Computed values

When KAl(SO4)2 in C2/m is calculated with DFT (r2SCAN), the computed bandgap is 6.7 eV.
We ran DFT-PBEsol on orthorhombic ordered In0.8Ga0.2As in Imm2 and found that its computed bandgap is 0.0 eV. In experiments on In0.8Ga0.2As (alloy, F-43m), the band gap is 0.51 eV (film, 300 K, direct; epitaxial single crystal on (100) GaAs, n = 1e17-1e18 cm-3, electroreflectance).
We ran hybrid DFT (HSE06) on NaCa2LaSe4 in P2/m and found that its computed bandgap is 2.1 eV.
When monoclinic Cd2HgSe3 in Cc is calculated with revPBE0, the computed bandgap is 1.6 eV.
When monoclinic CsLiBeBr4 in P21/m is calculated with hybrid DFT (HSE06), the computed bandgap is 5.5 eV.
When rhombohedral AuVF6 in R-3 (uniaxial strain ∥ [0001]: +3%) is calculated with mBJ, the computed bandgap is 1.0 eV.
We ran hybrid DFT (HSE06) on monoclinic BaSr3Bi2In2S10 in Cm and found that its computed bandgap is 2.4 eV.
When cubic Xe in Fm-3m is calculated with DD-r²SCANH, the computed bandgap is 10.1 eV. When Xe (solid) is measured, the band gap is 9.3 eV (at normal density).
We ran hybrid DFT (HSE06) on monoclinic LiGa(SeO4)2 in C2/m and found that its computed bandgap is 4.6 eV.
We ran hybrid DFT (HSE06) on CaLu6SnO12 in R3 and found that its computed bandgap is 5.4 eV.
When CsCl-type DyZn is calculated with DFT (r2SCAN) (remark: 4f levels left out), the computed bandgap is 0.0 eV.
We ran hybrid DFT (HSE06) on monoclinic C4H12N2O10P2V2 in P21/c and found that its computed bandgap is 3.9 eV.
When monoclinic CdP4 in P21/c (geometry optimized with r2SCAN) is calculated with hybrid DFT (HSE06), the computed bandgap is 1.0 eV. Experimentally, CdP4 (P21/c) has a band gap of 1.15 eV (monoclinic, polycrystal, thermal gap from electrical measurements, resistivity and Hall constant).
We ran hybrid DFT (HSE06) on monoclinic CaYBiSe4 in P2/m and found that its computed bandgap is 1.7 eV.
When Ta3SeI3Br4 in P3m1 is calculated with r²SCAN+rVV10, the computed bandgap is 0.9 eV.
When Zr2TiIn in C2/m is calculated with DFT (r2SCAN), the computed bandgap is 0.0 eV.
When C5H5BO4 in P21/c is calculated with GW (G₀W₀@r²SCAN), the computed bandgap is 5.3 eV.
We ran hybrid DFT (HSE06) on tetragonal SrSnO3 in I4/mcm and found that its computed bandgap is 3.5 eV. In the lab, SrSnO3 (Pnma) shows a band gap of 4.1 eV.
When HfMnFeP2 in F222 is calculated with DFT (r2SCAN), the computed bandgap is 0.0 eV.
We ran HLE17 on tetragonal TaVPt2 in P4/mmm and found that its computed bandgap is 0.0 eV.
When monoclinic NaTcCl5 in C2/c is calculated with hybrid DFT (HSE06), the computed bandgap is 2.2 eV.
We ran HSE12s on monoclinic Zn4Sn3SiP8 in C2 (under biaxial strain of -1.2% in the (001) plane) and found that its computed bandgap is 1.9 eV.
When monoclinic ZnSnO2 in C2/m is calculated with hybrid DFT (HSE06), the computed bandgap is 2.4 eV.
When LaNiAuAl2 in P4/nmm is calculated with DFT (r2SCAN), the computed bandgap is 0.0 eV.